## thallium arsenic selenide in R3m
GGA-PBE results
effective isotropic shear modulus μ: 2.68 GPa
aggregate Young's modulus: 7.50 GPa
polycrystalline Poisson's ratio ν: 0.399
c<sub>11</sub>: 16.3 GPa
c<sub>12</sub>: 10.5 GPa
c<sub>13</sub>: 10.5 GPa
experiment: C11 = 33.9 GPa (acoustic velocity)

## DyVO4 in I41/amd
rVV10 results
effective isotropic shear modulus μ: 50.2 GPa
aggregate Young's modulus: 134 GPa
polycrystalline Poisson's ratio ν: 0.336
c<sub>11</sub>: 251 GPa
c<sub>12</sub>: 48.5 GPa
c<sub>13</sub>: 84.8 GPa
experiment: C11 = 242 GPa, C12 = 50 GPa (tetragonal I4_1/amd, 298 K, Brillouin scattering)

## manganese tetraboride in P2<sub>1</sub>/c
revPBE+D3 results
effective isotropic shear modulus μ: 257 GPa
aggregate Young's modulus: 597 GPa
polycrystalline Poisson's ratio ν: 0.160
c<sub>11</sub>: 562 GPa
c<sub>12</sub>: 92.2 GPa
c<sub>13</sub>: 110 GPa

## CsCl-type ruthenium aluminide
revPBE results
effective isotropic shear modulus μ: 103 GPa
aggregate Young's modulus: 264 GPa
polycrystalline Poisson's ratio ν: 0.278
c<sub>11</sub>: 306 GPa
c<sub>12</sub>: 144 GPa
c<sub>13</sub>: 144 GPa
experiment: shear modulus = 106 GPa (polycrystal, experimental column of Table 8), Young's modulus = 271 GPa (polycrystal, experimental column of Table 8), Poisson's ratio = 0.28 (polycrystal, experimental column of Table 8)

## scheelite-type BaMoO4 in I41/a
vdW-DF3-opt2 results
effective isotropic shear modulus μ: 25.9 GPa
aggregate Young's modulus: 68.4 GPa
polycrystalline Poisson's ratio ν: 0.322
c<sub>11</sub>: 98.0 GPa
c<sub>12</sub>: 57.8 GPa
c<sub>13</sub>: 45.7 GPa

## cubic hafnium(IV) nitride
HSEsol results
effective isotropic shear modulus μ: 152 GPa
aggregate Young's modulus: 381 GPa
polycrystalline Poisson's ratio ν: 0.253
c<sub>11</sub>: 476 GPa
c<sub>12</sub>: 147 GPa
c<sub>13</sub>: 147 GPa

## 2H-molybdenum diselenide
MS2 results
effective isotropic shear modulus μ: 23.6 GPa
aggregate Young's modulus: 56.2 GPa
polycrystalline Poisson's ratio ν: 0.189
c<sub>11</sub>: 170 GPa
c<sub>12</sub>: 37.7 GPa
c<sub>13</sub>: 3.2 GPa
experiment: C11 = 191 GPa (single crystal, micro-Brillouin light scattering), C12 = 49 GPa (single crystal, micro-Brillouin light scattering)

## sodium chloride
r2SCAN0 results
effective isotropic shear modulus μ: 17.2 GPa
aggregate Young's modulus: 42.8 GPa
polycrystalline Poisson's ratio ν: 0.241
c<sub>11</sub>: 59.1 GPa
c<sub>12</sub>: 11.7 GPa
c<sub>13</sub>: 11.7 GPa
experiment: shear modulus = 14.76 GPa (rock salt, 300 K, Hill average from single-crystal constants, ultrasonic pulse), Young's modulus = 40.1 GPa, Poisson's ratio = 0.252 (halite), C11 = 49 GPa (NaCl structure, 298 K, adiabatic), C12 = 12.7 GPa (single crystal, 298 K, adiabatic)

## α-nickel(II) sulfide in P6<sub>3</sub>/mmc
r2SCAN0 results
effective isotropic shear modulus μ: 54.3 GPa
aggregate Young's modulus: 140 GPa
polycrystalline Poisson's ratio ν: 0.289
c<sub>11</sub>: 194 GPa
c<sub>12</sub>: 78.0 GPa
c<sub>13</sub>: 63.7 GPa

## C1 Re2 in P6<sub>3</sub>/mmc
MS2 results
effective isotropic shear modulus μ: 286 GPa
aggregate Young's modulus: 703 GPa
polycrystalline Poisson's ratio ν: 0.230
c<sub>11</sub>: 777 GPa
c<sub>12</sub>: 244 GPa
c<sub>13</sub>: 221 GPa

## spinel FeV<sub>2</sub>O<sub>4</sub>
r2SCANh results
effective isotropic shear modulus μ: 73.5 GPa
aggregate Young's modulus: 197 GPa
polycrystalline Poisson's ratio ν: 0.342
c<sub>11</sub>: 299 GPa
c<sub>12</sub>: 163 GPa
c<sub>13</sub>: 163 GPa

## Ce1 Cu2 Si2 in I4/mmm
vdW-DF-cx results
effective isotropic shear modulus μ: 77.5 GPa
aggregate Young's modulus: 193 GPa
polycrystalline Poisson's ratio ν: 0.242
c<sub>11</sub>: 223 GPa
c<sub>12</sub>: 57.7 GPa
c<sub>13</sub>: 89.9 GPa

## chrysoberyl (beryllium aluminate)
HSEsol results
effective isotropic shear modulus μ: 167 GPa
aggregate Young's modulus: 408 GPa
polycrystalline Poisson's ratio ν: 0.222
c<sub>11</sub>: 457 GPa
c<sub>12</sub>: 132 GPa
c<sub>13</sub>: 118 GPa
experiment: shear modulus = 160 GPa (single crystal, aggregate average of measured single-crystal elastic constants), Young's modulus = 446 GPa, Poisson's ratio = 0.3